1. Ga4TeS3, sheet: GGA-PBE mixing energy relative to isostructural GaS and GaTe sheets 34.94 meV/atom
2. monoclinic KHP<sub>2</sub>O<sub>6</sub> (C2, no. 5): r²SCAN net spin moment 0.00 μ_B/atom
3. orthorhombic BN (Fmm2, no. 42): rVV10 ΔE<sub>f</sub> -1.34 eV atom⁻¹ [expt.: BN (hexagonal, P63/mmc): formation enthalpy -254.4 kJ/mol (298 K)]
4. rhombohedral YPt<sub>3</sub> (R-3m, no. 166): r²SCAN theoretical density 16.17 g/cm^3, formation energy ΔE<sub>cp</sub> relative to the most competing phases 21 meV/atom, cohesive energy 6.33 eV atom⁻¹, DOS at the Fermi level 0.86 per eV per atom
5. rhombohedral RbLaO<sub>2</sub> (R-3m, no. 166), P = 5 GPa: GGA-PBEsol cell volume per atom 18.1 Å³ per atom [expt.: RbLaO2 (R-3m) at ambient pressure: volume 19.82 Å³/atom (diffraction)]
6. rhombohedral KNbO<sub>3</sub> (R3m, no. 160), -0.5% uniaxial strain parallel to [0001]: GGA-PBEsol mean transverse strain ε<sub>trans</sub> 0.111 %
7. trigonal InB<sub>2</sub>N<sub>2</sub>P (P3m1, no. 156): r²SCAN+SOC ΔE<sub>f</sub> -0.16 eV atom⁻¹
8. Na2CuAs (Cmcm): Boltzmann equation in PBEsol mean phonon contribution to the thermal conductivity κ<sub>ph</sub> (300 K, PBEsol) 1.94 W/(m·K)
9. (NS2)(AsF6) (C2/m): r²SCAN+D4 net spin moment 0.00 μ_B/atom
10. Na2AgCd2O2F3 (I4mm): HSE calculated smallest valence-to-conduction band separation at the same k-point 2.55 eV
11. Cs5Na4Ce3F18 (P21): r²SCAN+U (remark: the magnetic order is undecided) maximum local moment m<sub>max</sub> 0.93 μB, magnetisation μ<sub>0M</sub> 0.06 T
12. LaRh3Be2 (P6/mmm): r²SCAN theoretical density 8.79 g/cm^3, formation energy ΔE<sub>cp</sub> relative to the most competing phases -3 meV/atom, cohesive energy 5.34 eV atom⁻¹, DOS at the Fermi level 0.42 per eV per atom
13. trigonal Bi<sub>2</sub>Th<sub>3</sub>O<sub>6</sub>Se<sub>3</sub> (P-3m1, no. 164): r²SCAN theoretical density 8.50 g/cm^3, cohesive energy 6.07 eV atom⁻¹
14. Li (Fm-3m): GGA-PBEsol theoretical density 0.575 g/cm^3, mean nearest-neighbour distance 3.049 angstrom, lattice constant a 4.311 angstrom, minimum distance from Li to any other atom 3.049 angstrom [expt.: density 0.5445 g/cm³ (ccp, 78 K), a = 4.379 Å (β, fcc)]
15. Hf3Mo3Sn2 (R32): SevenNet-l3i5 (machine-learned potential) lowest zone-centre optic mode frequency (negative when imaginary) 85.50 cm-1
16. tetragonal MgPd<sub>5</sub>Se (P4/mmm, no. 123): r²SCAN ρ<sub>ph</sub>(300 K) along the best-conducting direction (r2SCAN) 20.63 μΩ cm
17. NaW3O9 (Pmmm): r²SCAN+rVV10 net spin moment 0.00 μ_B/atom
18. cubic NaZn<sub>3</sub> (Pm-3m, no. 221): PBE+D3(BJ) lowest zone-centre optic mode frequency (negative when imaginary) 83.65 cm-1
19. clausthalite (PbSe), +2.25% equibiaxial strain in (001): GGA-PBE calculated E<sub>g</sub>^dir 0.416 eV [expt.: unstrained PbSe (rocksalt, Fm-3m): smallest direct gap 0.29 eV (300 K)]
20. trigonal WSi<sub>3</sub>C<sub>4</sub> (P3m1, no. 156): GGA-PBEsol DOS near E<sub>F</sub> (about ±0.2 eV) 0.226 states/eV per atom, arithmetic mean of the Voigt and Reuss shear moduli 147.1 GPa, Hill-averaged Young's modulus 363.9 GPa, second-order elastic constant C<sub>11</sub> 460.1 GPa, second-order elastic constant C<sub>12</sub> 132.7 GPa, second-order elastic constant C<sub>13</sub> 90.41 GPa
21. rhombohedral CdZn<sub>3</sub>SSe<sub>3</sub> (R3m, no. 160): DFT-LDA (remark: doubtful) static relative permittivity 10.2
22. triclinic Cs<sub>2</sub>GeSbAs (P-1, no. 2): r²SCAN+rVV10 ΔE<sub>f</sub> -0.51 eV atom⁻¹
23. tetragonal CsHgBrCl<sub>2</sub> (P4/mbm, no. 127), spin polarization neglected: r²SCAN+rVV10 cell volume per atom 31.8 Å³ per atom
24. KTi3Bi5 (P6/mmm): r²SCAN ΔE<sub>f</sub> -0.34 eV atom⁻¹